First-principles data

Zr2O (space group P-3m1) | PET-OMAD-S (machine-learned potential) | frequency of the lowest Γ-point optical mode (negative values denote imaginary frequencies): 119.3 cm⁻¹ | mean linear thermal expansivity at 300 K: 8.304 ppm/°C | linear thermal expansion coefficient perpendicular to the c axis at 300 K: 6.951 ppm/°C | linear thermal expansivity along c at 300 K: 11.01 ppm/°C | Grüneisen γ(300 K): 1.704 | Cp at 300 K: 66.60 J/(mol K)
Hf2ZrGe2 (space group P4/mbm) | r2SCAN, harmonic | S_vib(298 K, r2SCAN): 170.5 J/(mol K) | r2SCAN frequency of the highest-lying Γ phonon before the LO-TO correction: 239 cm⁻¹ | largest imaginary phonon frequency (r2SCAN, given as negative, 0 if none): 0 cm⁻¹ | r2SCAN wavenumber of the lowest Γ-point optical phonon (negative when imaginary): 97 cm⁻¹ | avg. phonon freq. (DFT, r2SCAN): 158 cm⁻¹ | ZPVE (r²SCAN): 29.3 meV/atom
cubic Cu3Bi4BaO12 (space group Im-3, #204) | r²SCAN | E_above_hull: 70 meV/atom | cohesive energy (E_coh): 4.02 eV per atom | density of states at the Fermi level: 0.08 per eV per atom | band value of the electronic specific heat coefficient: 3.6 mJ/(mol K²) | D_calc: 8.30 g cm⁻³ | formation energy with SOC: -1.078 eV per atom
delta′-Ti2N | r²SCAN | equilibrium volume at 300 K: 12.68 Å³ per atom | mass density at 300 K: 4.79 g cm⁻³ | static bulk modulus B0: 190 GPa | bulk modulus K at T = 0 K: 186 GPa | bulk modulus K at T = 300 K: 184 GPa | constant-pressure heat capacity at 300 K: 58.8 J/(mol K); vs experiment: volume = 12.58 Å³/atom (diffraction); Ti2N (P42/mnm): density = 4.913 g/cm³ (X-ray density)
orthorhombic ordered Hf0.25Zr0.75Bi (space group Pmmn, #59) | r2SCAN+rVV10 | E_above_hull: 60 meV/atom | cohesive energy (E_coh): 4.75 eV per atom | density of states at the Fermi level: 0.55 per eV per atom | band value of the electronic specific heat coefficient: 2.62 mJ/(mol K²) | D_calc: 10.58 g cm⁻³ | formation energy with SOC: -0.381 eV per atom
amorphous Sb16Te57S27 | r2SCAN+rVV10 (remark: a learned potential made the glass) | vibrational entropy at 300 K: 5.54 k_B per atom | zero-point vibrational energy: 22.7 meV/atom
zinc-blende CoN, at a pressure of 3 GPa | PBEsol+DMFT | linear specific heat coefficient γ: 4.978 mJ/(mol K²)
C15 Rh2La | r²SCAN | E_above_hull: 0.0 meV/atom | cohesive energy (E_coh): 5.67 eV per atom | density of states at the Fermi level: 0.41 per eV per atom | band value of the electronic specific heat coefficient: 2.88 mJ/(mol K²) | D_calc: 10.22 g cm⁻³; vs experiment: Sommerfeld coefficient = 6.39 mJ/(mol K²)
orthorhombic AlMn6V3Si2 (space group Immm, #71), double counting: fixed, bands: pbesol, kelvin: 600 | PBEsol+DMFT at 600 K with a fixed double counting | minimum of the magnetic-ion character at the VBM and at the CBM (DMFT, 0 if gapless or if the gap is set by a wide band): 0.00 % | electronic heat capacity coefficient by DMFT: 66 mJ/(mol K²)
orthorhombic Ag2O3 (space group Fdd2, #43) | r²SCAN | frequency of the lowest Γ-point optical mode (negative values denote imaginary frequencies): 107.2 cm⁻¹ | mean linear thermal expansivity at 300 K: 6.477 ppm/°C | Grüneisen γ(300 K): 0.637 | Cp at 300 K: 97.80 J/(mol K) | entropy S at T = 298.15 K: 103.80 J/(mol K)
ZrPdAuAl (space group P63mc) | r²SCAN | E_above_hull: 46 meV/atom | cohesive energy (E_coh): 4.96 eV per atom | density of states at the Fermi level: 0.63 per eV per atom | band value of the electronic specific heat coefficient: 5.96 mJ/(mol K²) | D_calc: 9.89 g cm⁻³ | formation energy with SOC: -0.785 eV per atom
orthorhombic Ga10NiSr3 (space group Pmmm, #47) | r²SCAN | E_above_hull: 34 meV/atom | cohesive energy (E_coh): 3.23 eV per atom | density of states at the Fermi level: 0.39 per eV per atom | band value of the electronic specific heat coefficient: 12.9 mJ/(mol K²) | D_calc: 5.72 g cm⁻³
cubic InAgLi2 (space group F-43m, #216) | r²SCAN | E_above_hull: 0.0 meV/atom | cohesive energy (E_coh): 2.42 eV per atom | density of states at the Fermi level: 0.31 per eV per atom | band value of the electronic specific heat coefficient: 2.88 mJ/(mol K²) | D_calc: 5.61 g cm⁻³
Sr2DySbO6 (space group P21/c) | r²SCAN | vibrational entropy at 50 K: 17 J/(mol K) | vibrational entropy at 100 K: 65 J/(mol K) | vibrational entropy at 200 K: 158 J/(mol K) | vibrational entropy at 298 K: 232 J/(mol K) | vibrational entropy at 600 K: 387 J/(mol K) | vibrational entropy at 1000 K: 509 J/(mol K)
tetragonal Pt7ScY2P3 (space group I-4m2, #119) | r²SCAN | E_above_hull: 0.0 meV/atom | cohesive energy (E_coh): 6.02 eV per atom | density of states at the Fermi level: 0.35 per eV per atom | band value of the electronic specific heat coefficient: 10.8 mJ/(mol K²) | D_calc: 12.6 g cm⁻³ | formation energy with SOC: -1.206 eV per atom
ZrPd8Bi2 (space group P-1) | r²SCAN | E_above_hull: 77 meV/atom | cohesive energy (E_coh): 4.31 eV per atom | density of states at the Fermi level: 0.45 per eV per atom | band value of the electronic specific heat coefficient: 11.7 mJ/(mol K²) | D_calc: 11.98 g cm⁻³ | formation energy with SOC: -0.353 eV per atom